Crystal, Symmetry, System, experimental value, Method, Remark, Result
LiGaS₂(110) slab, I-42d, -, -, r2SCAN+rVV10, -, surface energy 0.69 J/m2
TaNb3Ru6, Amm2, -, -, r2SCAN meta-GGA, -, volume 15.7 Å³/atom
BaIn₂Se₂S₂, Cccm, -, -, r2SCAN+rVV10, -, quadrupole coupling size (In) 148 MHz; highest NQR line (In) 24.4 MHz; field gradient Vzz (Se) -22.3 ×10²¹ V/m²; field gradient's asymmetry (Se) 0.34; field gradient Vzz (S) -9.56 ×10²¹ V/m²; field gradient's asymmetry (S) 0.52
Y₂Mo₂O₇ pyrochlore, -, +1% equibiaxial strain in (001), unstrained Y2Mo2O7 (Fd-3m): volume 12.17 Å³/atom (diffraction), r2SCAN meta-GGA, -, volume 12.5 Å³/atom
ordered Mg₀.₅Zn₀.₅Se₀.₅S₀.₅, R3m, Zn vacancy, -, HSE06 hybrid DFT, further charges may be stable, transition level above valence band (+2/0) 0.59 eV; transition level below conduction band (+2/0) 2.43 eV; transition level above valence band (0/-1) 1.02 eV; transition level below conduction band (0/-1) 2.00 eV; transition level above valence band (-1/-2) 1.14 eV; transition level below conduction band (-1/-2) 1.88 eV
CaLaV2O6, Pm, -, -, r2SCAN+U, -, largest spin moment within a sphere 1.36 μB; mean spin splitting in the top 1 eV of filled states 0.003 eV; mean spin splitting in the bottom 1 eV of empty states 0.003 eV; best other order less best altermagnet 14 meV per magnetic atom
La3NiAlS7, P63, -, -, r2SCAN meta-GGA, -, field gradient Vzz (La) -10.6 ×10²¹ V/m²; field gradient's asymmetry (La) 0.99; quadrupole coupling size (La) 52.6 MHz; highest NQR line (La) 10.1 MHz; field gradient Vzz (Ni) 1.20 ×10²¹ V/m²; field gradient's asymmetry (Ni) 0.00
La₃Pt₂Cu₄, C2/m, -, -, WC, -, volume 20.6 Å³/atom
CH5NO2, Pc, at 1 GPa, -, r2SCAN+D3(BJ), -, lowest optical phonon at the zone centre (negative if imaginary) 55.49 cm⁻¹
K₆InTe₄Cl, P6₃mc, -, -, r2SCAN+rVV10 and r2SCAN, -, largest longitudinal e 0.36 C/m²; largest longitudinal d 27.7 pC/N; largest shear d 25.3 pC/N; size of hydrostatic d 14.5 pC/N; largest longitudinal g 336 mV m/N; largest thickness coupling k2 9.2 %
La₂AgAu, Amm2, -, -, r2SCAN meta-GGA, -, volume 28.2 Å³/atom
ScZrGe₂, P2/c, -, -, r2SCAN+rVV10, -, mean energy of a set of vacancies 2.06 eV
ZrRh₅, P2/m, -, -, TM, -, density of states within about 0.4 eV of the Fermi level 1.087 states/eV per atom
EuZn₂As₂, P-3m1, -, -, r2SCAN meta-GGA, -, reflectance (450 nm) 40 %; reflectance (550 nm) 39 %; reflectance (633 nm) 35 %; reflectance (650 nm) 35 %
Sr₃Ag₂O₅, Immm, -, -, Boltzmann equation in r2SCAN, -, "share of the lattice thermal conductivity that is tunnelling between modes at 300 K by the Boltzmann equation in r2SCAN 11.69 %; mean width of the phonons, as a share of their frequency, at 300 K by the Boltzmann equation in r2SCAN 5.04 %"
LiTl₂TiCl₆, C2/m, -, -, HSE06 hybrid DFT, -, calculated band gap 2.68 eV
KMoO₃F, P2₁/m, -, -, r2SCAN meta-GGA, -, calculated least direct gap 3.63 eV
HgCd3As2Br2, P2/m, -, -, r2SCAN+rVV10, -, "electrons' distance to the next band at their edge 1.25 eV; holes' least distance to the next band, among the states near their edge 0.19 eV; hole mass in the lightest direction 0.16 mₑ; hole mass in the heaviest direction 2.82 mₑ; distance from the holes' edge to the other spin's 0.00 eV; holes' distance to the next band at their edge 1.04 eV"
Na₂AgTlBr₅Cl, P1, -, -, r2SCAN+SOC, -, energy of mixing from Na2AgTlCl6 and Na2AgTlBr6 in the R3 structure 2.341 meV/atom
Zr₂AuAl₂, C2/m, -, -, PET-OMat-S (machine-learned potential), -, shear modulus (Hill average) 51.08 GPa; Young's modulus (Hill average) 133.2 GPa; Poisson's ratio (Hill average) 0.303
Ba₇PdAl₁₆O₃₂, P1, -, -, r2SCAN0, -, formation energy -3.25 eV/atom
VOF₂, P1, -, -, r2SCAN+U, -, electron mass (at 8° from a) 7.3 m_e; electron mass (at 17° from [1−11]) 23 m_e
Ba₂ZrSnN₄, I-4, -, -, r2SCAN meta-GGA, -, calculated smallest direct gap 2.494 eV
Mo₈O₂₁, C2, -, -, r2SCAN+U, -, formation energy -1.88 eV/atom
Mn₅Si, Amm2, -, -, r2SCAN meta-GGA, -, nearest neighbours (Mn–Si) 2.53 Å; nearest neighbours (Mn–Mn) 2.58 Å
ordered Ga₀.₅Al₀.₅As₀.₅P₀.₅, R3m, "temperature: 300, grain: 20", -, HSE06 hybrid DFT, -, lattice thermal conductivity in its best direction at 300 K by the Boltzmann equation in HSE06 52.32 W/(m K); mean lattice thermal conductivity with one isotope of each element at 300 K by the Boltzmann equation in HSE06 49.19 W/(m K); share of the heat-carrying phonons' scattering that is by four-phonon collisions at 300 K by the Boltzmann equation in HSE06 8.6 %; free path beyond which half of the heat is carried at 300 K by the Boltzmann equation in HSE06 196.1 nm; lattice thermal conductivity along a at 300 K by the Boltzmann equation in HSE06 52.32 W/(m K); lattice thermal conductivity along b at 300 K by the Boltzmann equation in HSE06 52.32 W/(m K)
NbSbF₁₀, P-1, -, -, r2SCAN+rVV10, -, energy above hull 0.0 meV/atom; cohesive energy 4.44 eV/atom; density 3.95 g/cm³; formation energy with spin-orbit coupling -2.902 eV/atom
Li2TeO4, P4122, -, -, r2SCAN+D4, -, magnetic moment 0.00 μB/atom
TiGa3 on In2AsP(110), -, -, -, r2SCAN with HSE06 band edges, this method failed its lab check, electron barrier -0.12 eV; hole barrier 0.87 eV
Sr₂Pd₂Al, C2/c, -, -, r2SCAN meta-GGA, -, field gradient Vzz (Sr) -6.17 ×10²¹ V/m²; field gradient's asymmetry (Sr) 0.99; quadrupole coupling size (Sr) 45.5 MHz; highest NQR line (Sr) 6.94 MHz; field gradient Vzz (Pd) 10.1 ×10²¹ V/m²; field gradient's asymmetry (Pd) 0.93
Cd₃FeGe₂O₈, Pmc2₁, -, -, r2SCAN meta-GGA, -, largest spin moment on one atom 3.730 μB
ordered In₀.₂Al₀.₈Sb, Imm2, +1.5% equibiaxial strain in (001), -, r2SCAN meta-GGA, -, lowest optical phonon at the zone centre (negative if imaginary) 46.90 cm⁻¹; mean electronic relative permittivity 11.08; long-wavelength refractive index (mean over directions) 3.328